Simulation summary

rhombohedral manganese vanadium chloride Mn3VCl8 (R-3m); r²SCAN+U+rVV10; distance to the next valence band of its spin 0.01 eV
La3RuPd2 (P4/mmm); DFT (r2SCAN); permittivity at 633 nm (ε1) -0.07; permittivity at 633 nm (ε2) 22
hexagonal magnesium platinum germanide Mg2PtGe (P6_3/mmc); DFT (r2SCAN); resistivity times mean free path along worst axis 66.7 ×10⁻¹⁶ Ω m²
monoclinic calcium magnesium telluride Ca2MgTe3 (Cc); DFT (PBEsol) (remark: doubtful); hole mass (harmonic mean over directions) 4.940 m_e
Be2TeSe (P-4m2); r²SCAN+rVV10; density 4.74 g/cm³; energy above competing phases 42 meV/atom; cohesive energy 3.91 eV/atom
tungsten diselenide (WSe2), migration of the Cu interstitial, bulk 2H, +1 charge state; hybrid DFT (HSE06) (remark: this method missed its lab check); migration barrier (within the (0 0 1) plane) 0.43 eV
monoclinic CaLaCrTiO6 (Pc); r²SCAN+U; formation energy -3.33 eV/atom
trigonal TaNbCSe2 (P3m1); r²SCAN+rVV10; states at Fermi level with spin-orbit coupling 0.18 per eV per atom
rhombohedral LiBaPb3B3N6 (R-3m); DD-r²SCANH; theoretical smallest direct gap 2.185 eV
tetragonal tin dioxide (SnO2) (P4_2/mnm), migration of the Ar interstitial, rutile, neutral; DFT (r2SCAN); migration barrier (along [0 0 1]) 0.24 eV; upper bound on the migration barrier (in all three dimensions) 2.17 eV
tetragonal Sc-Mg-Ni-Rh compound ScMgNiRh (P4mm); DFT (r2SCAN); states at the Fermi level per eV per atom of its element (Sc 3d) 0.31; states at the Fermi level per eV per atom of its element (Ni 3d) 0.20; states at the Fermi level per eV per atom of its element (Rh 4d) 0.21
bismuth-IV (Cmce), (010) plane strained biaxially by -0.75%; DFT (PBEsol); volume 30.6 Å³/atom; vs experimental value: unstrained Bi (R-3m): volume 35.38 Å³/atom (diffraction)
triclinic copper(II) hexafluorozirconate (CuZrF6) (P-1); DFT (r2SCAN); energy above hull 44 meV/atom; cohesive energy 5.03 eV/atom; density 3.90 g/cm³
orthorhombic Ti-Bi compound TiBi2 (Fddd), (0 0 1)-oriented surface, outermost layer half a layer of Bi, subsurface Bi; DFT (r2SCAN); work function 4.53 eV
tetragonal cadmium silver gallium telluride Cd2AgGaTe4 (I-42m); mBJ; theoretical band gap 1.41 eV
orthorhombic Ba-Ag-Ga-Sn compound BaAg2GaSn (Imm2); DFT (r2SCAN) (remark: metallic, and in good metals electrons carry most of the heat); electronic thermal conductivity by Wiedemann Franz at 300 K (PBEsol) 14 W/(m K); bulk over shear modulus 2.60; longitudinal sound speed 3.36 km/s; transverse sound speed 1.70 km/s; mean sound speed 1.90 km/s; Debye temperature 193 K; minimum lattice thermal conductivity 0.44 W/(m K)
orthorhombic Sm-Pt-Sn compound SmPtSn (Pnma), 119Sn Mössbauer parameters; DFT (r2SCAN); isomer shift against CaSnO3 or SnO2 (Sn) 1.64 mm/s; quadrupole splitting (Sn) -0.77 mm/s; field gradient Vzz (Sn) 9.23 ×10²¹ V/m²; field gradient's asymmetry (Sn) 0.09
monoclinic barium copper silver oxide Ba2Cu3AgO4 (C2/m), under an applied pressure of 1.5 GPa; DFT (PBEsol) (remark: without LO-TO splitting); highest zone-center phonon frequency 630 cm-1
tetragonal Ti-W-Co compound Ti2WCo (P4/mmm); DFT (r2SCAN); reflectance (450 nm) 53 %; reflectance (550 nm) 54 %; reflectance (633 nm) 55 %; reflectance (650 nm) 55 %
orthorhombic yttrium tungsten boride YW3B4 (Pmm2); DFT (r2SCAN); states at the Fermi level per eV per atom of its element (Y 4d) 0.39; states at the Fermi level per eV per atom of its element (W 5d) 0.50; states at the Fermi level per eV per atom of its element (B 2p) 0.11
cubic Ag(100) on cubic LiCl(100); r²SCAN+rVV10; shortest distance across 3.04 Å; interface dipole 0.612 eV
Sr4SbPO (I4mm); r²SCAN+rVV10 and r²SCAN; strongest infrared line 342 cm-1; strongest infrared line's intensity 1158 km/mol; total infrared intensity 3653 km/mol; highest polar longitudinal frequency 379 cm-1
tetragonal Ca2FeO3Br (P4/nmm), 2D sheet, 1-layer-thick film; HISS (remark: not the ground state); largest spin moment on one atom 4.091 μB
tetragonal YRu2SiP (I4mm); DFT (r2SCAN); electrons per atom (filled shells, P 3p) 3.4; band centre from the Fermi level (filled shells, P 3p) -5.05 eV